{"compound": "orthorhombic Pb2Ge2SSe3", "space_group": "Cmmm", "method": "PET-OMat-S (machine-learned potential)", "volume [Å³/atom]": 26.1}
{"compound": "orthorhombic LaYPtPd", "space_group": "Amm2", "method": "optPBE-vdW", "volume [Å³/atom]": 24.2}
{"compound": "monoclinic In2Ga2AsSbP2", "space_group": "Pm", "method": "HISS", "volume [Å³/atom]": 25.1}
{"compound": "Bi2O2(TeO3)", "space_group": "Aem2", "experimental value": "volume 16.48 Å³/atom (diffraction)", "method": "r2SCAN+rVV10", "volume [Å³/atom]": 16.3}
{"compound": "orthorhombic Na2MgRhF8", "space_group": "Cmmm", "method": "r²SCAN", "volume [Å³/atom]": 13.1}
{"compound": "triclinic GdAg8Hg15CdGa7S32", "space_group": "P1", "method": "r²SCAN", "volume [Å³/atom]": 24.1}
{"compound": "hexagonal ZrNiP", "space_group": "P6_3/mmc", "method": "PET-OMat-S (machine-learned potential)", "volume [Å³/atom]": 14.8}
{"compound": "orthorhombic MoWCr2Ni2", "space_group": "Pmma", "system": "2:2 superlattice", "method": "GGA-PBEsol", "volume [Å³/atom]": 12.2}
{"compound": "LiBSe2", "space_group": "I-42d", "method": "GGA-PBEsol", "volume [Å³/atom]": 17.4}
{"compound": "monoclinic C12H14N2O8S2", "space_group": "P2_1/c", "method": "r2SCAN+rVV10", "volume [Å³/atom]": 9.4}
{"compound": "Ti6IrHg", "space_group": "Pm-3", "method": "r²SCAN", "volume [Å³/atom]": 16.4}
{"compound": "ScPt5Ga2", "space_group": "I4/mmm", "method": "GGA-PBEsol", "volume [Å³/atom]": 15.0}
{"compound": "monoclinic TlMoF4", "space_group": "C2/c", "method": "r2SCAN+U", "volume [Å³/atom]": 16.5}
{"compound": "monoclinic Ag2Ga2Te3S", "space_group": "C2", "method": "PET-OMAD-S+D3(BJ) (machine-learned potential)", "volume [Å³/atom]": 26.0}
{"compound": "Fe2CoGe", "space_group": "P4/mmm", "system": "-0.5% biaxial strain in the (100) plane", "method": "HSE06", "volume [Å³/atom]": 12.8}
{"compound": "monoclinic Sc6ZnAl3", "space_group": "P2_1/m", "method": "r²SCAN", "volume [Å³/atom]": 20.2}
{"compound": "Zr2RuPd", "space_group": "P4/mmm", "method": "r²SCAN", "volume [Å³/atom]": 17.9}
{"compound": "orthorhombic PtSnSe", "space_group": "Pbca", "method": "r2SCAN+rVV10", "volume [Å³/atom]": 21.1}
{"compound": "tetragonal MoCuAl", "space_group": "P4/nmm", "method": "r2SCAN+SOC", "volume [Å³/atom]": 14.0}
{"compound": "cubic La21Mo8C12Bi7", "space_group": "Fm-3m", "method": "r²SCAN", "volume [Å³/atom]": 25.4}
{"compound": "hexagonal Lu2TeSeH2", "space_group": "P-6m2", "method": "PET-OMat-S (machine-learned potential)", "volume [Å³/atom]": 17.0}
{"compound": "cubic PbP", "space_group": "Fm-3m", "method": "r²SCAN", "volume [Å³/atom]": 24.0}
{"compound": "tetragonal Zr2TiNi4Sb4", "space_group": "I-42m", "method": "r²SCAN", "volume [Å³/atom]": 19.5}
{"compound": "tetragonal CrNi6Cu", "space_group": "P4/mmm", "method": "r²SCAN", "volume [Å³/atom]": 10.8}
{"compound": "rhombohedral Cu13Mg6Co3InSb3O26", "space_group": "R3", "method": "r2SCAN+U", "volume [Å³/atom]": 11.5}
{"compound": "orthorhombic La6Mg5Ga", "space_group": "Cmmm", "method": "r²SCAN", "volume [Å³/atom]": 30.6}
{"compound": "orthorhombic RbBa2PuBr8", "space_group": "Pmmm", "method": "r2SCAN+rVV10", "volume [Å³/atom]": 35.9}
{"compound": "HfNiCu4", "space_group": "F-43m", "method": "r²SCAN", "volume [Å³/atom]": 12.8}
{"compound": "orthorhombic MgSn2S3", "space_group": "Immm", "method": "SCAN+rVV10", "volume [Å³/atom]": 22.3}
{"compound": "YAs0.75V0.25O4", "space_group": "I4_1/amd", "system": "disordered solid solution", "method": "r²SCAN", "volume [Å³/atom]": 13.2}
{"compound": "L21 Cu2ZnAl", "space_group": "Fm-3m", "method": "rSCAN", "volume [Å³/atom]": 12.7}
{"compound": "orthorhombic ScMn5Ga7", "space_group": "Imm2", "method": "r²SCAN", "volume [Å³/atom]": 15.3}